Calculated properties

With r²SCAN+U, we obtain for Pb8Cu2O9 (space group P1, No. 1) a theoretical density of 8.08 g cm⁻³ and a ΔE vs. competing phases of 80 meV per atom.
Calculations on Nb2Fe5SiB2 (space group P4/mbm, No. 127) with DFT-r2SCAN yield a density of states at the Fermi level of 0.30 per eV per atom.
Calculations on Cu(H3PO4)2(H2PO4)2 (space group P-1, No. 2) with DFT-HSE06 yield a calculated minimum direct band gap of 4.73 eV.
Calculations on MnZn3S2Te2 (space group R-3m, No. 166) with DFT-r2SCAN yield a theoretical density of 5.887 g cm⁻³, an average nearest-neighbour interatomic distance of 2.687 angstrom, a lattice constant a of 3.831 angstrom, a c of 37.97 angstrom and an average distance from the Zn site to its 6 nearest neighbors of 2.748 angstrom.
Calculations on Nb2Ti2CN3 (space group P2/m, No. 10) with DFT-PBEsol (remark: without LO-TO splitting) yield a highest Γ-point phonon frequency of 753 cm⁻¹.
With r²SCAN+rVV10 with HSE06 band edges, we obtain for P-1 CaGe2O5(10-1) on P3221 SiO2(10-10) a valence-band edge of CaGe2O5 above that of SiO2 of 1.12 eV and a conduction-band edge of CaGe2O5 above that of SiO2 of -2.08 eV.
With DFT-r2SCAN, we obtain for Mg2Au4ZnIn (space group R-3m, No. 166) a reflectance at 450 nm of 84 %, a reflectance at 550 nm of 83 %, a reflectance at 633 nm of 78 % and a reflectance at 650 nm of 77 %.
Calculations on As on Si's site next to interstitial H in alpha-quartz SiO2 (space group P3221) with DFT-HSE06 (remark: As_Si–H_i(+2) is lower with its parts further apart) yield a total spin moment for q = +2 of 0 μB.
Calculations on the tetragonal Ba2SnO4(001)/hexagonal MoSe2(0001) interface with r²SCAN+rVV10 yield a separation work of 0.42 J m⁻², a smallest cross-interface atomic separation of 3.43 angstrom and an interface dipole potential of -0.64 eV.
Calculations on WMo3S7Te (space group Pm) with r²SCAN+rVV10 yield a lattice constant a of 5.554 angstrom, a unit-cell edge length b of 3.221 angstrom, a c of 12.80 angstrom, a theoretical density of 5.973 g cm⁻³, an average nearest-neighbour interatomic distance of 2.428 angstrom and a conventional unit cell angle β of 90.11 deg.
Calculations on Sc4Se3S2 (space group C2/m) with r²SCAN+rVV10, from the Fermi surface yield an average Drude plasma frequency of 3.29 eV.
With DFT-r2SCAN, we obtain for the 193Ir Mössbauer spectrum of VRh5Ir6 (space group Immm) a ⟨δ⟩ relative to Ir metal of 0.63 mm/s.
With r²SCAN+U shifted to the HSE06 gap, we obtain for Ra2YWO6 (space group R-3m, No. 166) a calculated E_onset − E_g of 0.39 eV, an optical absorption edge at 10 μm⁻¹ (direct transitions only) of 1.37 eV, a direct contribution to the absorption coefficient at 589 nm of 1.2 per μm and an ideal PCE at 0.5 μm absorber thickness (direct transitions only) of 16.4 %.
With DFT-PBEsol, we obtain for lead disulfide (space group Fd-3m, No. 227) (remark: without LO-TO splitting) a highest Γ-point phonon frequency of 269 cm⁻¹.
With vdW-DF-cx, we obtain for trimagnesium dinitride (space group R-3c, No. 167) a calculated lowest direct bandgap of 1.073 eV. Experiment gives Mg3N2 (Ia-3) a band gap of 2.8 eV.
With DFT-r2SCAN, we obtain for GdCmZr2O7 (space group Imma, No. 74) a number of electrons in occupied 5f states per curium atom of 7.1, a center of gravity of occupied Cm 5f states relative to the valence band edge E_v of -1.05 eV, a number of electrons in occupied 4d states per Zr atom of 1.7, a Zr 4d-band center vs. VBM (occupied states) of -3.74 eV, a number of electrons in occupied 2p states per O atom of 4.9 and an O 2p-band center vs. VBM (occupied states) of -2.68 eV.